| crystal | space group | case | method | remark | result | measured |
|---|---|---|---|---|---|---|
| Pd$_{2}$IrMgB | P4/mmm | - | r2SCAN meta-GGA | - | field gradient Vzz (Mg) 0.87 ×10²¹ V/m²; field gradient's asymmetry (Mg) 0.00; quadrupole coupling size (Mg) 4.18 MHz; highest NQR line (Mg) 1.26 MHz | - |
| IrRhCaO$_{6}$ | P$\bar{3}$1c | - | r²SCAN+SOC | - | orbital moments (spins along [120], Rh) 0.087 μB | - |
| In$_{5}$CoY | P4/mmm | (1 0 0)-oriented surface, top layer YCoIn$_{2}$, then 3 In | r2SCAN meta-GGA | - | work function 4.0 eV | - |
| NaPdIO6 | P-31c | - | r²SCAN shifted to the HSE06 gap | - | onset of direct absorption at 1 per μm 3.46 eV; calculated onset above band gap 0.01 eV; onset of direct absorption at 10 per μm 3.66 eV; direct absorption at 589 nm 0.00 per μm; efficiency of an ideal solar cell 0.5 μm thick by direct absorption 1.4 % | - |
| AlTiZr$_{2}$ | Fm$\bar{3}$m | - | DFT (PBEsol) | - | net magnetic moment 0.4 μB per atom | - |
| PbAgTb | P6$_{3}$mc | - | r2SCAN meta-GGA | - | states at the Fermi level 0.13 per eV per atom | - |
| VInO$_{4}$ | F$\bar{4}$3m | cell parameters taken from InTaO$_{4}$ | vdW-DF2 | without LO-TO splitting | highest zone-center phonon frequency 802 cm⁻¹ | unstrained VInO4 (Cmcm): highest zone-centre phonon = 918 cm⁻¹ (Raman) |
| MgMoB₄ | Immm | - | r2SCAN meta-GGA | - | permittivity at 633 nm (ε1) -1.2; permittivity at 633 nm (ε2) 11 | - |